First-principles data

- AgCdGaTe3 in Cm: r2SCAN+rVV10 average phonon wavenumber 110 cm-1, first-moment Debye temperature 212 K, width of the widest forbidden frequency range between phonon bands 8 cm-1, zero-point vibrational energy 20.5 meV per atom, constant-volume specific heat (Cv, 298 K) 0.216 kJ/(kg K)
- Nb4SiC3 MAX phase: r2SCAN R(450 nm) 55 %, R(550 nm) 55 %, R(633 nm) 57 %, R(650 nm) 57 %
- Bi2AuPd2 in #127: r2SCAN ε2 at 3 eV excluding the intraband (Drude) term 16, ε2 at 5 eV excluding the intraband (Drude) term 6.8
- Ir4Sr2GeSb3 in #115: r2SCAN ωp 3.54 eV, root-mean-square Fermi velocity 5.11 ×10⁵ m/s, bulk resistivity × electron mean free path 21.1 ×10⁻¹⁶ Ω m², min. plasma freq. 1.48 eV, largest principal plasma frequency 4.21 eV, ρλ product along the best axis 14.9 ×10⁻¹⁶ Ω m²
- Sn4TeSe4 in #87: r2SCAN+rVV10 absorption cross section per particle volume (C_abs/V) for a small sphere immersed in water, 400 to 700 nm 10 μm²/μm³, absorption cross section per particle volume (C_abs/V) for a small sphere immersed in water, 700 to 1350 nm 7.9 μm²/μm³
- Co4Fe3(1 0 1) surface in #139, 8.3 Å thick: AM05 average DOS within approximately ±0.2 eV of the Fermi level 0.875 states/eV per atom, spin polarization near the Fermi level -63.71 %, highest spin magnetic moment among all atomic sites 3.040 Bohr magnetons
- polar orthorhombic HfO2 in #29, Hf-site K: r2SCAN with HSE06 band edges no. of unpaired electrons for defect charge -1 0.00, no. of unpaired electrons for defect charge -2 1, no. of unpaired electrons for defect charge -3 0.00
- Pd2Be in #139: HSE06 average DOS within approximately ±0.2 eV of the Fermi level 0.230 states/eV per atom, mean Fermi speed 10.85 10⁵ m/s
- AlHf4C2Se in #187: PET-MAD-S 1.6 (machine-learned potential) lowest zone-centre optic mode frequency (negative when imaginary) 64.50 cm-1
- SnCoLa2O6 in #12: HSE06 largest absolute integrated magnetization in any Co atomic sphere 2.62 Bohr magnetons
- ordered Ba0.5Sr0.5Zn in #123: r2SCAN energy width ΔE of the hyperbolic window 0.00 eV, mean ε2 over 800–2500 nm (interband only, no Drude term) 30
- Cu2BiLaO2Se2 in #99, Bi monovacancy, under the most favorable growth conditions for the defect: r2SCAN with HSE06 band edges defect formation energy with EF halfway between the VBM and CBM 1.29 eV
- BaMg5Sb4 in P-3m1, holes: HSE06+SOC Seebeck coefficient α for a doping density of 1e+19/cm³ at 900 K 333 uV/K, Seebeck coefficient α for a doping density of 1e+20/cm³ at 900 K 183 uV/K, Seebeck coefficient α for a doping density of 1e+21/cm³ at 900 K 68 uV/K
- ordered HgSe0.75S0.25 in #9: rev-vdW-DF2 strong-absorption edge at α = 10 × 10⁴ cm⁻¹ 1.617 eV, real refractive index (589 nm) 4.101, extinction coefficient k at 589 nm 1.387, real refractive index (193 nm) 1.261, extinction coefficient k at 193 nm 1.679
- Al2B3N5 in #119, (100) in-plane biaxial strain of +2%: PBEsol theoretical band gap Eg 2.18 eV
- Si0.75Ge0.25/Si(110) heterointerface: HSE06 (remark: the alloy is an ordered stand-in) ΔEv (Si0.75Ge0.25 relative to Si) 0.20 eV, ΔEc (Si0.75Ge0.25 relative to Si) -0.09 eV
- RuCrNb2 in #123: r2SCAN magnitude of CQ(Cr) 7.34 MHz, highest-frequency Cr NQR line 3.67 MHz, Vzz at the Ru nucleus -1.80 ×10²¹ V/m², ηQ(Ru) 0.00, magnitude of CQ(Ru) 20.0 MHz, highest-frequency Ru NQR line 6.01 MHz
- C16H10I2O2 in #15: r2SCAN+rVV10 electron effective mass along the b axis 0.74 m_e, electron effective mass at 3° from the c axis 1.5 m_e, effective mass of conduction electrons along a direction inclined 3° to the reciprocal lattice vector a* 26 m_e
- ZrSe3 in Cmcm, (130) surface, ending in Se over Se and ZrSe: r2SCAN+rVV10 perpendicular relaxation of the outermost selenium atoms away from the slab's central plane 0.02 angstrom
- amorphous zinc gallium silicon oxide (Zn0.58Ga0.32Si0.1O1.26): r2SCAN+rVV10 (remark: a learned potential made the glass) electronic dielectric constant 3.59, static dielectric constant 10.7
- In4Bi3S10 in #2, Bi monovacancy, Wyck. 2i, x/a = 0.08, y/b = 0.25, z/c = 0.12: r2SCAN with HSE06 band edges (remark: further charges may be stable) zero-phonon line for hole capture in charge state +2 0.85 eV, lattice reorganization energy λ (h⁺ capture, initial q = +2) 0.73 eV, mean phonon energy ħω for hole capture at q = +2 13 meV, Huang–Rhys factor (lower bound) for hole capture in the +2 charge state 56.9, classical barrier for nonradiative hole capture in charge state +2 0.01 eV
- USb(0 0 1) surface in #225, 9.1 Å thick: rMS-RPBEl (remark: doubtful: it includes the strain energy of another functional's geometry) surface energy γ 0.64 J/m^2
- Ti4ScSe8 in #5: r2SCAN, at 300 K with vibrations mean atomic volume at T = 300 K (r²SCAN, lattice vibrations included) 22.40 Å³/atom
- UCs2F8 in #44: r2SCAN shifted to the HSE06 gap refractive index n (λ → ∞) 1.61, electronic part of the relative permittivity (εel) 2.60, real refractive index (589 nm) 1.65, long-wavelength refractive-index anisotropy 0.046, double refraction for 589 nm light 0.051, constringence 25
- VThB4 in #65: r2SCAN ε2 at 3 eV excluding the intraband (Drude) term 15, ε2 at 5 eV excluding the intraband (Drude) term 11
- Fe2ZrSi2 in #139: MGGAC average DOS within approximately ±0.2 eV of the Fermi level 0.586 states/eV per atom
- PtCo3Sc2 in #166: PBEsol+DMFT largest screened d-shell local moment in the paramagnetic phase 0.350 Bohr magnetons, maximum short-time (τ = 0) d-shell moment 1.482 Bohr magnetons
- Pb2Na13(0 1 1) surface in #2: r2SCAN work function 2.61 eV
- AlCuS2 in #194: PBEsol average volume per atom 18.2 Å³/atom [lab value: AlCuS2 (I-42d): volume = 18.57 Å³/atom (diffraction)]
- IrSnS4 in #10: r2SCAN+rVV10 E_form -0.44 eV atom⁻¹
- TiBO3 in #15: r2SCAN+U local magnetic moment on Ti 0.75 Bohr magnetons
- InTaP2O12S in #9, O-site F, at (0.49, 0.4, 0.68) on Wyckoff site 4a, growth optimized to form this defect: r2SCAN with HSE06 band edges (remark: further charges may be stable) formation energy at the VBM for charge state +1 -2.41 eV, formation energy at the VBM for charge state 0 1.23 eV, formation energy at the VBM for charge state -1 6.59 eV